harmonic phonons (r2SCAN+U, with PBEsol+U's Born charges) gives CaCuO2 (Cmcm) (element: Ca) a lowest q = 0 optical phonon wavenumber at the r2SCAN+U level (negative for an unstable mode) of 94 cm-1, an ω_max(Γ) (r2SCAN+U, no LO-TO splitting) of 648 cm-1, a wavenumber of the softest cell-doubling mode from r²SCAN+U (negative when imaginary) of 32 cm-1, an imaginary soft-mode frequency from r2SCAN with a Hubbard U correction (most negative value, 0 if none) of 0 cm-1, a highest lattice vibrational frequency from r2SCAN with a Hubbard U correction of 669 cm-1 and a r²SCAN+U mean phonon frequency ⟨ω⟩ of 306 cm-1. Experimentally, CaCuO2 (infinite-layer, P4/mmm) has a highest zone-centre phonon of 573 cm⁻¹ (film, 300 K, infrared reflectivity).